At the r2SCAN level, LiAgRuF6 [C2/c] (remark: the magnetic order is undecided) shows a maximum atomic magnetic moment μ_max of 1.14 μ_B, a magnetization of 0.00 T and a lowest energy among non-FM spin configurations, referenced to FM of -1 meV per magnetic atom.
According to r²SCAN+rVV10, NiHfS2Br2 [R-3m] (remark: the magnetic order is undecided) has a maximum atomic magnetic moment μ_max of 1.53 μ_B, a magnetization of 0.17 T and a lowest energy among non-FM spin configurations, referenced to FM of 0.0 meV per magnetic atom.
At the r2SCAN level, AgRhO3 [R-3c] shows a maximum atomic magnetic moment μ_max of 0.64 μ_B, a magnetization of 0.42 T, an abs((N_↑ − N_↓)/(N_↑ + N_↓)) at EF of 93 % and a lowest energy among non-FM spin configurations, referenced to FM of 39.2 meV per magnetic atom.
At the r2SCAN level, Bi2CuO4 [C2/c] shows a maximum atomic magnetic moment μ_max of 0.62 μ_B, a magnetization of 0.00 T and a lowest energy among non-FM spin configurations, referenced to FM of -13 meV per magnetic atom. In the lab, Bi2CuO4 (P4/ncc) shows an ordered moment of 0.85 μB (for Cu, by neutron diffraction).
According to r2SCAN, NbTcO4 [C2/m] has a maximum atomic magnetic moment μ_max of 1.08 μ_B, a magnetization of 0.00 T, an abs((N_↑ − N_↓)/(N_↑ + N_↓)) at EF of 0.0 % and a lowest energy among non-FM spin configurations, referenced to FM of -27 meV per magnetic atom.
According to HSE06, Ca4IrO6 [R-3c] has a maximum atomic magnetic moment μ_max of 0.50 μ_B, a magnetization of 0.08 T and a lowest energy among non-FM spin configurations, referenced to FM of 0.0 meV per magnetic atom. When it is measured, the ordered moment is 0.42 μB (for Ir, taking the moments' arrangement from a calculation, at 4 K, by neutron diffraction, on a powder).
At the r²SCAN+U+rVV10 level, Mn3Cl5F [P-1] shows a maximum atomic magnetic moment μ_max of 4.42 μ_B, a magnetization of 0.64 T and a lowest energy among non-FM spin configurations, referenced to FM of -11 meV per magnetic atom.
At the PBE level, TiMn2Pt4Ga [Cmmm] shows a maximum atomic magnetic moment μ_max of 3.51 μ_B, a magnetization of 0.00 T, an abs((N_↑ − N_↓)/(N_↑ + N_↓)) at EF of 0.0 % and a lowest energy among non-FM spin configurations, referenced to FM of -81 meV per magnetic atom.
At the r2SCAN level, GdNbN2 [R-3m] shows a maximum atomic magnetic moment μ_max of 6.87 μ_B, a magnetization of 1.56 T, an abs((N_↑ − N_↓)/(N_↑ + N_↓)) at EF of 1 % and a lowest energy among non-FM spin configurations, referenced to FM of 14 meV per magnetic atom.
According to r²SCAN+U, CoFeF6 [P21/c] has a maximum atomic magnetic moment μ_max of 4.08 μ_B, a magnetization of 0.00 T and a lowest energy among non-FM spin configurations, referenced to FM of -143 meV per magnetic atom.
According to r2SCAN, ordered W0.5Mo0.5CrRh3 [Amm2] has a maximum atomic magnetic moment μ_max of 2.60 μ_B, a magnetization of 0.00 T, an abs((N_↑ − N_↓)/(N_↑ + N_↓)) at EF of 0.0 % and a lowest energy among non-FM spin configurations, referenced to FM of -252.1 meV per magnetic atom.
At the r²SCAN+U level, MnSn2F6 [Pnnm] (remark: the magnetic order is undecided) shows a maximum atomic magnetic moment μ_max of 4.25 μ_B, a magnetization of 0.00 T and a lowest energy among non-FM spin configurations, referenced to FM of 0.0 meV per magnetic atom.
According to r²SCAN+U, K4V13O8F14 [Cmmm] has a maximum atomic magnetic moment μ_max of 2.26 μ_B.
At the r²SCAN+U level, Cs2CaCeI6 [Fm-3m] shows a maximum atomic magnetic moment μ_max of 1.60 μ_B, a magnetization of 0.05 T, an abs((N_↑ − N_↓)/(N_↑ + N_↓)) at EF of 99 % and a lowest energy among non-FM spin configurations, referenced to FM of 27 meV per magnetic atom.
At the r²SCAN+U+rVV10 level, V2F5 [C2/c] (remark: the magnetic order is undecided) shows a maximum atomic magnetic moment μ_max of 1.90 μ_B, a magnetization of 0.70 T, an abs((N_↑ − N_↓)/(N_↑ + N_↓)) at EF of 100 % and a lowest energy among non-FM spin configurations, referenced to FM of 3 meV per magnetic atom.
According to r2SCAN, CeYGa4 [P6/mmm] (remark: the magnetic order is undecided) has a maximum atomic magnetic moment μ_max of 0.92 μ_B and an abs((N_↑ − N_↓)/(N_↑ + N_↓)) at EF of 56 %.